crystal & space group & system & functional & remark & result & experiment \\
\hline
2H-SiC & P63mc & C vacancy & HSE06 hybrid DFT & further charges may be stable & emission width at 300 K (hole capture at charge +1) 0.45 eV & - \\
Hf₅Sc₅Si₆ & Amm2, #38 & - & r2SCAN meta-GGA & 46% if the elements aren't told apart & share of the equilibrium shape on its main form of face 31.1 % & - \\
NbP & I41md & holes & r2SCAN with spin–orbit coupling & The undoped crystal's own electrons and holes change the coefficient by 10 μV/K or more up to 10²⁰ per cm³ at 300 K, up to 10²⁰ at 600 K and up to 10²¹ at 900 K, and the second set's often at heavier doping and lower temperature too. Those values, of which some even have their sign reversed, hang on the overlap, and on giving electrons and holes the same relaxation time. r2SCAN can close a real gap. HSE06 gives these bands no gap & Seebeck coefficient at 900 K (doping 1e+18 per cm³) -13 μV/K; Seebeck coefficient at 900 K (doping 1e+19 per cm³) -11 μV/K; Seebeck coefficient at 900 K (doping 1e+20 per cm³) 3 μV/K; Seebeck coefficient at 900 K (doping 1e+21 per cm³) 70 μV/K & - \\
lithium oxide & Fm3̄m, #225 & interstitial Cu atom & HSE06 hybrid DFT & - & transition level above valence band (+2/+1) 1.25 eV; transition level below conduction band (+2/+1) 5.41 eV; transition level above valence band (0/-1) 6.10 eV; transition level below conduction band (0/-1) 0.55 eV & - \\
Ca2MgSi2O7 & P-421m & - & vdW-DF2 & - & formation energy -3.2 eV/atom & formation enthalpy = -3866 kJ/mol (molten-borate solution calorimetry) \\
V₄Ba₇O₁₇ & R3̄m, #166 & (011̄2) slab & r2SCAN meta-GGA & may be polar & surface energy 1.0 J/m2 & - \\
AgSeS & P2/m, #10 & - & r2SCAN meta-GGA & - & mean Bader basin volume (Ag) 18.7 Å³; mean Bader basin volume (Se) 26.4 Å³; mean Bader basin volume (S) 24.3 Å³ & - \\
P63/mmc MnAs(10-10) on F-43m BP(110) & - & - & r2SCAN+rVV10 & this method failed a lab check: work of separation & work of separation 1.32 J/m² & - \\
hexagonal boron nitride & - & substitutional Be on the B site neighboring a B-site vacancy & r2SCAN meta-GGA & Be_B–v_B can rearrange into a lower defect & transition level above valence band (-1/-2) 2.67 eV & - \\
beta-cadmium diphosphide & P4₃2₁2, #96 & - & r2SCAN meta-GGA & - & shear modulus 30 GPa; Young's modulus 78 GPa & - \\
Pa₂MgO₆ & Pnnm, #58 & - & r2SCAN meta-GGA & - & mean Bader basin volume (Mg) 4.7 Å³; mean Bader basin volume (Pa) 16.3 Å³; mean Bader basin volume (O) 16.2 Å³ & - \\
WCo & P63/mmc & (20-21) surface, no spin & DFT (PBEsol) & - & surface energy 3.6 J/m2 & - \\
cerium phosphide & Fm3̄m, #225 & - & r2SCAN+rVV10 & - & reflectance (450 nm) 37 %; reflectance (550 nm) 38 %; reflectance (633 nm) 36 %; reflectance (650 nm) 35 % & - \\
Cr₂Sc₂Ba₃As₂O₅ & I4/mmm, #139 & - & r2SCAN meta-GGA & - & net magnetic moment 0.0 μB/atom & - \\
Ta7B4C4 & Immm & - & r2SCAN meta-GGA & - & net magnetic moment 0.0 μB/atom & - \\
film of Si₃N₄ (112̄0) (P6₃/m) on CuI (110) (F4̄3m) & - & - & r2SCAN+rVV10 & - & work of separation 0.927 J/m²; shortest distance across 1.92 Å; interface dipole 2.61 eV & - \\
Rh₄YB & P6/mmm, #191 & - & r2SCAN meta-GGA & - & plasma frequency 4.32 eV; rms Fermi velocity 3.53 ×10⁵ m/s; resistivity times mean free path 10.1 ×10⁻¹⁶ Ω m²; lowest plasma frequency 3.65 eV; highest plasma frequency 5.42 eV; resistivity times mean free path along best axis 6.59 ×10⁻¹⁶ Ω m² & - \\
ordered Ta₀.₅Nb₀.₅As₂ & Cm, #8 & +1.5% uniaxial strain along [001] & MACE-MPA-0 (machine-learned potential) & - & lowest optical phonon at the zone centre (negative if imaginary) 116.3 cm⁻¹ & - \\
film of LaNi₂ (110) (Fd3̄m) on La₂Hf₂O₇ (110) (Fd3̄m) & - & - & r2SCAN+rVV10 & - & shortest distance across 1.89 Å; interface dipole 0.51 eV & - \\
a-Si₀.₉₁Mg₀.₀₉O₀.₉₄N₀.₆₅ & - & - & r2SCAN meta-GGA & a learned potential made the glass & static dielectric constant 6.932 & - \\
P4/mmm MnAl(001) on P-4m2 InGaAs2(112) [zincblende (110)] & - & - & r2SCAN+rVV10 & - & shortest distance across 2.41 Å; interface dipole -0.59 eV & - \\
K2Li3I5 & C2/m & - & r2SCAN+rVV10 & - & energy above hull 3 meV/atom; cohesive energy 2.89 eV/atom; density 3.62 g/cm³; formation energy with spin-orbit coupling -1.479 eV/atom & - \\
amorphous As14Te54S32 & - & - & r2SCAN+rVV10 & a learned potential made the glass & density 4.75 g/cm³ & - \\
TaZrSi & P4/nmm, #129 & (100) slab, 7.6 Å film & vdW-DF3-opt2 & - & density of states within about 0.2 eV of the Fermi level 1.005 states/eV per atom & - \\